Within r2SCAN+rVV10, Ag6Be3BrMoSn2Te11 (Cm) (remark: the magnetic order is undecided) is found to have a largest atomic moment of 2.15 μB, a magnetisation of 0.05 T and a lead of parallel spins over the best other order of -2 meV per magnetic atom. Within r2SCAN+rVV10, P-3m1 Pr2O2S(0001) on Cccm SrGa2Te4(010) is found to have a work of separation of 0.431 J/m², a shortest distance across of 2.39 Å and an interface dipole of -0.00885 eV. MoS2Se2Ta (P-6m2) was studied in r2SCAN+rVV10, where its colour CIELAB (L*) equals 67, its colour CIELAB (a*) equals -3, its colour CIELAB (b*) equals -5 and its colour CIELAB (C*) equals 6. IrPt2Ru3Sn3Ti3 (Imm2) (+0.75% uniaxial strain along [100]) was studied in DFT (r2SCAN), where its volume equals 16 Å³/atom. Within PBEsol+D3(BJ), AcScTeO6 (P312) is found to have a lowest optical phonon at the zone centre (negative if imaginary) of 82.45 cm⁻¹, a mean electronic relative permittivity of 3.964, a long-wavelength refractive index (mean over directions) of 1.991 and a birefringence (extraordinary less ordinary index) of -0.114. Mg4RhCu (I422) was studied in PET-MAD-S 1.6 (machine-learned potential), where its formation energy equals -0.3 eV/atom. GaIn3Rh4 (P4/mmm) was studied in DFT (r2SCAN), where its volume equals 16 Å³/atom. Within hybrid DFT (HSE06), the (100) surface of CrB-type ScSi (Cmcm) (4.0 Å film) is found to have a work function of 4.1 eV. Holes in MoO6TeZn (P21212) was studied in HSE06 + spin-orbit coupling, where its highest power factor over relaxation time (300 K) equals 21 ×10¹⁰ W/(m K² s), its highest power factor over relaxation time (600 K) equals 29 ×10¹⁰ W/(m K² s) and its highest power factor over relaxation time (900 K) equals 30 ×10¹⁰ W/(m K² s). HfRu5Si2Zr2 (P4/mbm) was studied in DFT (r2SCAN), where its formation energy equals -0.8 eV/atom. Within DFT (r2SCAN), a (010) slab of Ge7Y3 (Cmmm) (a half layer of Ge termination above Y) is found to have a work function of 4.8 eV. Within DFT (r2SCAN), C2TaZr (P-3m1) is found to have a resistivity from phonons at 300 K (in the basal plane) of 37.73 μΩ cm, a resistivity from phonons at 300 K (along c) of 35.69 μΩ cm, an electron-phonon coupling constant λ of 0.806 and an electrons' mean free path at 300 K of 5.171 nm. Within r2SCAN+U and HSE06, LiO7P2Ti (P21) is found to have a highest polar longitudinal frequency of 1249 cm-1. AgAlF6Tl2 (Fm-3m) was studied in DFT (PBEsol), where its theoretical smallest direct gap equals 2.895 eV. Within r2SCAN+U, NaMnO2 (Pmmn) (at 600 K) is found to have a frequency below which heat is carried (50%) of 144 cm-1 and a frequency below which heat is carried (90%) of 493 cm-1. Within hybrid DFT (HSE06), SrPd4O8 (R-3m) is found to have a theoretical band gap of 1.5 eV. H2O13Ti6 (C2/m) was studied in hybrid DFT (HSE06), where its electronic permittivity equals 4.22, its refractive index equals 2.05, its birefringence equals 0.137, its reflectance below the gap equals 0.119 and its electronic polarisability equals 31.4 Å³ per formula unit. Interstitial Fe in AgCuInGaTe4 (I-4) was studied in r2SCAN+rVV10, against HSE06's band edges, where its defect's donor level, below the conduction-band bottom equals 0.13 eV and its defect's deepest level, from the nearer band edge equals 0.13 eV. Within DFT (r2SCAN), Au2Sc2Sn (P4/mbm) (remark: metallic, and in good metals electrons carry most of the heat) is found to have a bulk over shear modulus of 2.32, a longitudinal sound speed of 4.10 km/s, a transverse sound speed of 2.14 km/s, a mean sound speed of 2.40 km/s, a Debye temperature of 262 K and a minimum lattice thermal conductivity of 0.63 W/(m K). Within DFT (r2SCAN), CrFeO3 (R3c) is found to have a formation energy of -2.1 eV/atom. Within DFT (r2SCAN), Ga2SY4 (C2/m) is found to have a mean Bader charge (Y) of 1.43 e, a mean Bader charge (Ga) of -1.96 e and a mean Bader charge (S) of -1.81 e. Within hybrid DFT (HSE06), the (100) surface of RbCrI3 (C2/c) (ending in I over Rb, from the bulk band edges) is found to have a surface electron affinity of 3.0 eV. Within DFT (r2SCAN), BaFe2PAs (Fmm2) is found to have a volume of 19 Å³/atom. A neutral Pd vacancy in Ga7Pd3 (Im-3m) was studied in DFT (r2SCAN), where its change of the net moment by a vacancy equals 0.00 μB. Pt2RhYZn3Zr2 (Amm2) was studied in DFT (r2SCAN), where its reflectance (450 nm) equals 50 %, its reflectance (550 nm) equals 52 %, its reflectance (633 nm) equals 51 % and its reflectance (650 nm) equals 51 %. Ag5Zn (Cm) was studied in DFT (r2SCAN), where its absorption of a small sphere in water (400 to 700 nm) equals 24 μm²/μm³ and its absorption of a small sphere in water (700 to 1350 nm) equals 1.4 μm²/μm³. CaCoN (P42/mmc) was studied in DFT (PBEsol), where its largest atomic moment equals 0.82 μB, its magnetisation equals 0.00 T, its size of the spin polarisation at Fermi level equals 0.00 % and its lead of parallel spins over the best other order equals -37 meV per magnetic atom. Within DFT (r2SCAN), TiAu4Zn5 (P4/mmm) is found to have an electrons per atom (filled shells, Ti 3d) of 3.2, a band centre from the Fermi level (filled shells, Ti 3d) of -1.56 eV, an electrons per atom (filled shells, Au 5d) of 9.8, a band centre from the Fermi level (filled shells, Au 5d) of -5.14 eV, an electrons per atom (filled shells, Zn 3d) of 10 and a band centre from the Fermi level (filled shells, Zn 3d) of -7.78 eV. Within DFT (r2SCAN), MoMnFe (Imma) is found to have a mean Bader basin volume (Mo) of 15.3 Å³, a mean Bader basin volume (Mn) of 11.1 Å³ and a mean Bader basin volume (Fe) of 11.8 Å³. Within r2SCANh, hexagonal Na3Sb is found to have a formation energy of -0.6 eV/atom. As measured, it has a formation enthalpy of -200 kJ/mol (298 K, thermochemical tables). Within DFT (r2SCAN), FePdPt (I4mm) is found to have a self-consistent anisotropy field in r2SCAN of 6.3 T, a self-consistent magnetic hardness κ in r2SCAN of 1.72, a self-consistent bound on the energy product in r2SCAN of 226 kJ/m³ and a magnetisation μ0M in r2SCAN of 1.07 T. Within DFT (r2SCAN), Au6ScY5 (Immm) is found to have a unscreened plasma energy of free electrons of 4.60 eV, a least unscreened plasma energy over polarisations of 4.55 eV, a lowest plasmon of 12.06 eV, a plasmonic quality −ε1/ε2 at 633 nm of 0.47, a sunlight absorbed by an opaque piece of 39 % and a daylight through a 10 nm film of 52 %.